Computed values

r²SCAN+rVV10 gives Ca8As5Se (space group I-4) an E above hull of 16 meV atom⁻¹, a cohesive energy per atom of 4.05 eV atom⁻¹, a total DOS at the Fermi energy of 0.46 per eV per atom, an unenhanced Sommerfeld coefficient γ of 15.1 mJ/(mol K²) and a D_calc of 3.67 g/cm^3.
PBEsol+DMFT gives the Rh-Ga-Sn compound Rh2Ga2Sn (space group P-3m1) a Sommerfeld coefficient γ of 6.935 mJ/(mol K²).
PBEsol+DMFT predicts that CsCo2P2 (space group I4/mmm) (+1.6% uniaxial strain along [001], other dimensions held) has a Sommerfeld coefficient γ of 6.935 mJ/(mol K²).
r²SCAN+rVV10 predicts that La6As2Te3S (space group C2/m) has an E above hull of 6 meV atom⁻¹, a cohesive energy per atom of 5.49 eV atom⁻¹, a total DOS at the Fermi energy of 0.39 per eV per atom, an unenhanced Sommerfeld coefficient γ of 11.0 mJ/(mol K²), a D_calc of 6.28 g/cm^3 and a SOC-corrected formation energy of -1.981 eV atom⁻¹.
When CaAs3 (P-1) is measured, the density is 4.78 g/cm³ (CaP3 type, X-ray density, X-ray diffraction). r2SCAN gives CaAs3 (space group P-1) an E above hull of 0.0 meV atom⁻¹, a cohesive energy per atom of 3.35 eV atom⁻¹, a total DOS at the Fermi energy of 0.019 per eV per atom, an unenhanced Sommerfeld coefficient γ of 0.16 mJ/(mol K²) and a D_calc of 4.69 g/cm^3.
r²SCAN+rVV10 gives AlSiAsSe (space group P3m1) a vib. entropy (50 K) of 12.4 J/(mol K), a vib. entropy (100 K) of 36.8 J/(mol K), a vib. entropy (200 K) of 80.0 J/(mol K), a vib. entropy (298 K) of 112.8 J/(mol K), a vib. entropy (600 K) of 178.0 J/(mol K) and a vib. entropy (1000 K) of 227.6 J/(mol K).
PBEsol+DMFT predicts that the Hf-Mo-Sn compound HfMoSn (space group I4mm) has a Sommerfeld coefficient γ of 1.839 mJ/(mol K²).
PBEsol+DMFT gives the Nb-Cu-Ni compound NbCuNi (space group Pma2) a Sommerfeld coefficient γ of 13.281 mJ/(mol K²).
PET-MAD, harmonic, at constant volume, on a structure that the potential relaxed and DFT didn't predicts that the strontium indium nitride SrInN (space group Cmcm) has a MLIP harmonic CV(298 K) of 66.9 J/(mol K).
r²SCAN+U predicts that SrFe2(SeO3)4 (space group P2/m) has a Cv (T = 50 K) of 72 J/(mol K), a Cv (T = 100 K) of 173 J/(mol K), a Cv (T = 200 K) of 296 J/(mol K), a Cv (T = 298 K) of 363 J/(mol K), a Cv (T = 600 K) of 437 J/(mol K) and a Cv (T = 1000 K) of 460 J/(mol K).
PBEsol+DMFT predicts that the Ru-Co-Cu compound RuCo5Cu2 (space group P-6m2) (+2.25% shear strain between [11-20] and [0001]) has a Sommerfeld coefficient γ of 82.32 mJ/(mol K²).
As measured, GeP (C2/m) has a heat capacity of 44.36 J/(mol K) (298.15 K, low-temperature calorimetry). PET-OMAD-S (machine-learned potential) predicts that tetragonal GeP (space group I4mm) has a minimum optical phonon frequency ω_min at the Γ point (imaginary modes negative) of 235.1 cm⁻¹, an average linear CTE at 300 K of 14.85 ×10⁻⁶ K⁻¹, a linear thermal expansion coefficient perpendicular to the c axis at 300 K of 17.05 ×10⁻⁶ K⁻¹, a c-axis coefficient of thermal expansion (CTE) at 300 K of 10.44 ×10⁻⁶ K⁻¹, an overall Grueneisen parameter (T = 300 K) of 1.573 and a Cp(300 K) of 46.78 J/(mol K).
r2SCAN predicts that the Hf-Ir-Pd-Ga compound HfIrPdGa (space group F-43m) has an E above hull of 84 meV atom⁻¹, a cohesive energy per atom of 5.89 eV atom⁻¹, a total DOS at the Fermi energy of 0.50 per eV per atom, an unenhanced Sommerfeld coefficient γ of 4.68 mJ/(mol K²), a D_calc of 14.23 g/cm^3 and a SOC-corrected formation energy of -0.780 eV atom⁻¹.
PBEsol+DMFT gives the Nb-Co-Ti compound NbCo6Ti5 (space group Cmmm) (at 4 GPa) a Sommerfeld coefficient γ of 72.60 mJ/(mol K²).
r2SCAN predicts that the Mg-In-Sn compound Mg2InSn2 (space group P4/mbm) has an E above hull of 137 meV atom⁻¹, a cohesive energy per atom of 2.49 eV atom⁻¹, a total DOS at the Fermi energy of 0.34 per eV per atom, an unenhanced Sommerfeld coefficient γ of 3.95 mJ/(mol K²), a D_calc of 5.31 g/cm^3 and a SOC-corrected formation energy of -0.019 eV atom⁻¹.
In the lab, Mg2SiO4 (Fd-3m) shows a heat capacity of 113 J/(mol K) (ringwoodite, 300 K). r²SCAN, harmonic, at constant volume predicts that ringwoodite (Mg2SiO4) has a Cv (r2SCAN, harmonic, T = 298 K) of 114.1 J/(mol K).
r2SCAN predicts that the Ti-Cu-Al compound TiCuAl (space group Imma) has an E above hull of 10 meV atom⁻¹, a cohesive energy per atom of 4.45 eV atom⁻¹, a total DOS at the Fermi energy of 0.46 per eV per atom, an unenhanced Sommerfeld coefficient γ of 3.27 mJ/(mol K²) and a D_calc of 5.29 g/cm^3.
r2SCAN predicts that the Ti-V-W compound TiV6W5 (space group Immm) has an E above hull of 17 meV atom⁻¹, a cohesive energy per atom of 6.10 eV atom⁻¹, a total DOS at the Fermi energy of 0.95 per eV per atom, an unenhanced Sommerfeld coefficient γ of 26.8 mJ/(mol K²), a D_calc of 12.14 g/cm^3 and a SOC-corrected formation energy of -0.044 eV atom⁻¹.
r2SCAN predicts that the strontium ruthenium iridium oxide SrRuIrO6 (space group P312) has a vib. entropy (50 K) of 17.1 J/(mol K), a vib. entropy (100 K) of 52.2 J/(mol K), a vib. entropy (200 K) of 122.4 J/(mol K), a vib. entropy (298 K) of 184.5 J/(mol K), a vib. entropy (600 K) of 318.6 J/(mol K) and a vib. entropy (1000 K) of 428.4 J/(mol K).
r2SCAN gives NaGdMgWO6 (space group P21) a Cv (T = 50 K) of 29 J/(mol K), a Cv (T = 100 K) of 81 J/(mol K), a Cv (T = 200 K) of 154 J/(mol K), a Cv (T = 298 K) of 192 J/(mol K), a Cv (T = 600 K) of 231 J/(mol K) and a Cv (T = 1000 K) of 242 J/(mol K).
r2SCAN predicts that the Y-Ni-Cu-Ga compound YNi2CuGa4 (space group R-3m) has an E above hull of 102 meV atom⁻¹, a cohesive energy per atom of 4.00 eV atom⁻¹, a total DOS at the Fermi energy of 0.43 per eV per atom, an unenhanced Sommerfeld coefficient γ of 8.00 mJ/(mol K²) and a D_calc of 7.45 g/cm^3.
r2SCAN gives the Cu-Al compound Cu4Al (space group P213) a Cv (T = 50 K) of 31.0 J/(mol K), a Cv (T = 100 K) of 73.5 J/(mol K), a Cv (T = 200 K) of 105.5 J/(mol K), a Cv (T = 298 K) of 115.5 J/(mol K), a Cv (T = 600 K) of 122.0 J/(mol K) and a Cv (T = 1000 K) of 124.0 J/(mol K).
r2SCAN predicts that L10 PdCd has an E above hull of 0.0 meV atom⁻¹, a cohesive energy per atom of 3.05 eV atom⁻¹, a total DOS at the Fermi energy of 0.23 per eV per atom, an unenhanced Sommerfeld coefficient γ of 1.10 mJ/(mol K²) and a D_calc of 10.75 g/cm^3.
r2SCAN predicts that La2YPd4Ge3 (space group P-4m2) has an E above hull of 85 meV atom⁻¹, a cohesive energy per atom of 4.91 eV atom⁻¹, a total DOS at the Fermi energy of 0.75 per eV per atom, an unenhanced Sommerfeld coefficient γ of 17.6 mJ/(mol K²) and a D_calc of 8.03 g/cm^3.
harmonic phonons (r²SCAN+U, with PBEsol+U's Born charges) predicts that KCoMn2O6 (space group P-31m) has a ratio of upper to lower edge of the lowest phonon band gap (r2SCAN+U, 1 if no gap) of 1.06, an E_ZPE (r²SCAN+U) of 77.5 meV atom⁻¹, a r2SCAN+U vibrational entropy S_vib at 298 K of 158 J/(mol K) and a vibrational heat capacity Cv at 298 K from r2SCAN+U harmonic phonons of 176 J/(mol K).
r²SCAN+U gives BaMn(BO3)2 (space group R-3) a Cv (T = 50 K) of 26 J/(mol K), a Cv (T = 100 K) of 63 J/(mol K), a Cv (T = 200 K) of 121 J/(mol K), a Cv (T = 298 K) of 158 J/(mol K), a Cv (T = 600 K) of 212 J/(mol K) and a Cv (T = 1000 K) of 234 J/(mol K).
r²SCAN+rVV10 gives a-Ge27Se45Te28 (remark: a learned potential made the glass) a phonon contribution to the entropy at 300 K of 5.17 k_B per atom and a zero-point vibrational energy of 25.4 meV atom⁻¹.
r2SCAN gives the Ti-Ru-Sn compound TiRu4Sn3 (space group I4/mmm) an E above hull of 52 meV atom⁻¹, a cohesive energy per atom of 5.29 eV atom⁻¹, a total DOS at the Fermi energy of 0.13 per eV per atom, an unenhanced Sommerfeld coefficient γ of 2.40 mJ/(mol K²), a D_calc of 10.59 g/cm^3 and a SOC-corrected formation energy of -0.330 eV atom⁻¹.
r²SCAN+rVV10 predicts that amorphous 67.5ZnO-22.7In2O3-9.8SnO2 (mol%) (remark: a learned potential made the glass) has a phonon contribution to the entropy at 300 K of 2.77 k_B per atom and a zero-point vibrational energy of 59.0 meV atom⁻¹.
PBEsol+DMFT at 600 K with a fixed double counting predicts that FeSiB (space group C2/m) has a minimum of the magnetic-ion character at the VBM and at the CBM (DMFT, 0 if gapless or if the gap is set by a wide band) of 0.00 % and an electronic heat capacity coefficient by DMFT of 13.68 mJ/(mol K²).
r²SCAN+rVV10 gives the potassium samarium sulfide KSmS2 (space group R-3m) a Cv (T = 50 K) of 27.6 J/(mol K), a Cv (T = 100 K) of 62.4 J/(mol K), a Cv (T = 200 K) of 87.2 J/(mol K), a Cv (T = 298 K) of 93.6 J/(mol K), a Cv (T = 600 K) of 98.4 J/(mol K) and a Cv (T = 1000 K) of 99.2 J/(mol K).
r²SCAN+rVV10 gives the barium copper indium selenide BaCu2InSe4 (space group I-42m) an E above hull of 84 meV atom⁻¹, a cohesive energy per atom of 3.84 eV atom⁻¹, a total DOS at the Fermi energy of 0.48 per eV per atom, an unenhanced Sommerfeld coefficient γ of 8.96 mJ/(mol K²) and a D_calc of 5.79 g/cm^3.